First-principles data

With DFT-r2SCAN, we obtain for TiRh8 (I4/mmm, No. 139) a bulk modulus K of 265 GPa.

With DFT-r2SCAN, we obtain for AuAs2Te (P2/m, No. 10) a dNN(As–As) of 2.46 Å, a NN Au–As separation of 2.68 Å and a NN Au–Te separation of 2.88 Å.

With r2SCAN+rVV10, we obtain for C7H7BrO (P21) a Pugh ratio (K/G) of 2.32, a speed of longitudinal sound waves of 3.31 km s⁻¹, a shear sound velocity of 1.73 km s⁻¹, a Debye sound velocity vD of 1.94 km s⁻¹, a Debye temperature TD of 264 K and a κL,min of 0.79 W m⁻¹ K⁻¹.

With DFT-HSE06, we obtain for SrMg2Ti2O7 (Imm2, No. 44) a computed smallest direct gap of 4.705 eV.

With DFT-HSE06, we obtain for nickel(II) chromate (NiCrO4) (C2/m, No. 12) a computed lowest direct bandgap of 3.27 eV.

With DFT-r2SCAN, we obtain for Ca2MnTe3 (Cmcm, No. 63) a mean-field critical temperature of 198 K and a Curie-Weiss temperature θCW of -248 K.

With r2SCAN+rVV10 with HSE06 band edges, we obtain for Se_Br in Ba3InSe4Br (I4/mcm, No. 140) a transition level ε(+3/+1) measured from the VBM of 0.23 eV, a transition level ε(+3/+1) measured down from the CBM of 2.91 eV, a transition level ε(0/−1) measured from the VBM of 0.74 eV and a transition level ε(0/−1) measured down from the CBM of 2.41 eV.

With DFT-r2SCAN, we obtain for ordered Cs1.5Rb0.5MoO4 (P-3m1, No. 164) a mh* (ab plane) of 25 m₀ and an effective mass of holes in the c direction of 12 m₀.

Calculations on Ti3Co3RuAl (C2221, No. 20) with PBEsol+DMFT yield a largest long-lived d-shell local moment in the paramagnetic state of 0.381 μB, a largest instantaneous d-shell magnetic moment of 1.588 μB and a quasiparticle mass renormalization of 1.514.

Calculations on Ac2SnCl2 (P-3m1, No. 164) with r2SCAN+rVV10 shifted to the HSE06 gap yield a computed energy difference ΔE (absorption onset minus band gap) of 0.24 eV, a direct-transition absorption onset at α = 10 × 10⁴ cm⁻¹ of 1.34 eV, a direct contribution to the absorption coefficient at 589 nm of 29 per μm and a photovoltaic efficiency limit of a 0.5 μm film from direct optical transitions of 23.9 %.

Calculations on interstitial H in La3AgSiSe7 (P63) (in the growth that favours it most) with r2SCAN with HSE06 band edges yield a formation energy E_f of the defect with charge +1 for a Fermi level at the top of the valence band of 0.70 eV and a formation energy E_f of the defect with charge -1 for a Fermi level at the top of the valence band of 2.98 eV.

With r2SCAN+U, we obtain for CaMnAl2O6 (P21/c, No. 14) a maximum magnetic moment on an individual atom of 2.66 μB, a saturation magnetisation μ_0M_s of 0.00 T and a ferromagnetic stabilization energy relative to the lowest competing magnetic order of -3 meV per magnetic atom.

With DFT-r2SCAN, we obtain for SmTiGe (I4/mmm, No. 139) an atomic volume of 22.1 Å³/atom. Experimentally, it has a volume of 21.49 Å³/atom (diffraction).

With r2SCAN+rVV10, we obtain for Pd2AuBi (Pmma, No. 51) (remark: with spin-orbit coupling) an energy above the convex hull of competing phases of 88 meV/atom.

With r2SCAN+rVV10, we obtain for a BiO2(100)/InGa3N4(010) [wurtzite (11-20)] stack a W_sep of 1.13 J m⁻², a shortest film–substrate distance of 1.99 Å and a dipole-induced potential shift at the interface of -1.20 eV.

With r2SCAN + SOC, we obtain for conduction electrons in AgCu2PS4 (I-42m, No. 121) a Seebeck coefficient S at T = 600 K and doping concentration 1e+18 cm⁻³ of -518 uV/K, a Seebeck coefficient S at T = 600 K and doping concentration 1e+19 cm⁻³ of -332 uV/K, a Seebeck coefficient S at T = 600 K and doping concentration 1e+20 cm⁻³ of -201 uV/K and a Seebeck coefficient S at T = 600 K and doping concentration 1e+21 cm⁻³ of -106 uV/K.

With DFT-r2SCAN, we obtain for Ba3LaAl8 (R3m, No. 160) a CIELAB lightness of 81, an a* value of 0.00, a CIE 1976 b* coordinate of -1 and a C* (CIELAB color) of 1.

With DFT-HSE06, we obtain for LiSb3O4Cl2 (Amm2, No. 38) a computed smallest direct gap of 3.489 eV.

With spin-polarised G0W0 from HSE06 (with r2SCAN+U's spin-orbit coupling added), we obtain for Fe2GaVO6 (R3, No. 146) (start: HSE06) a G0W0(HSE06) quasiparticle gap including SOC of 2.22 eV, a splitting between majority- and minority-spin CBMs (HSE06-based G0W0, SOC included) of 1.80 eV and a separation between the CBM and the lowest empty d state in spin-orbit-corrected one-shot GW starting from HSE06 of 0.00 eV.

Calculations on magnesium carbodiimide (MgCN2) (R-3m, No. 166) (at 600 K) with DFT-r2SCAN yield a 3rd-order/2nd-order force ratio in percent for thermal displacements with classical statistics of 21 and a percent of lattice heat conduction due to interband phonon tunneling of 5.

With DFT (LDA), we obtain for K4NiSb2S8 (P-1, No. 2) a frequency of the lowest Γ-point optical mode (negative values denote imaginary frequencies) of 38.60 1/cm.

With r2SCAN+rVV10, we obtain for I-42d MgGeP2(100) on Fd-3m Si(110), fit 2 a W_sep of 1.72 J m⁻², a shortest film–substrate distance of 2.20 Å and a dipole-induced potential shift at the interface of -0.467 eV.

With DFT-r2SCAN, we obtain for BaSc8C4 (P21/m, No. 11) a ρ of 3.14 g/cm³, a cohesive energy per atom of 5.46 eV/atom and a DOS at EF of 0.501 per eV per atom.

Calculations on GeSbTe3 (P21/m, No. 11) (at 2 GPa) with MVS yield a computed bandgap of 0.00 eV.

With DFT-r2SCAN, we obtain for PtAg8 (I4/mmm) a bulk modulus K of 117 GPa.

With r2SCAN+rVV10 with HSE06 band edges, we obtain for S_Te in ordered Mg0.4Cd0.6Te0.2S0.8 (I-4m2, No. 119) (in the growth that favours it most) (remark: Its formation energy is below zero at every Fermi level, so either the crystal takes up this defect in bulk, or a competing phase that would limit it isn't listed) a formation energy E_f of the defect with charge 0 for a Fermi level at the top of the valence band of -0.20 eV.

Calculations on SrCaP2 (P-62m) with r2SCAN+rVV10 with HSE06 band edges (remark: only lower bounds) yield a p-type pinning level above the valence band edge of -0.73 eV and an EC − EF at the n-type dopability limit of -0.03 eV.

Calculations on Cu3Te2S2 (C2/m, No. 12) with DFT-r2SCAN yield a σ_abs/V for a small spherical nanoparticle in water at λ = 400–700 nm of 20 μm²/μm³ and a σ_abs/V for a small spherical nanoparticle in water at λ = 700–1350 nm of 7.4 μm²/μm³.

Calculations on In3Se (Imma) with r2SCAN+rVV10 yield an In-5s N(EF) per eV per In atom of 0.085, an In-5p N(EF) per eV per In atom of 0.35 and a Se-4p N(EF) per eV per Se atom of 0.17.

With DFT-r2SCAN, we obtain for Nd3InC (Pm-3m, No. 221) a bulk modulus K of 68 GPa.

Calculations on Sc6Sb3As2Se (C2/m) with DFT-r2SCAN yield a Sc-3d N(EF) per eV per Sc atom of 0.36, a Sb-5s N(EF) per eV per Sb atom of 0.001, a Sb-5p N(EF) per eV per Sb atom of 0.087, an As-4s N(EF) per eV per As atom of 0.001, an As-4p N(EF) per eV per As atom of 0.053 and a Se-4p N(EF) per eV per Se atom of 0.042.

With DFT-r2SCAN, we obtain for La3Pd6Al2 (Im-3m, No. 229) an average QTAIM atomic volume of La of 24.2 Å^3, an average QTAIM atomic volume of Pd of 21.2 Å^3 and an average QTAIM atomic volume of Al of 13.0 Å^3.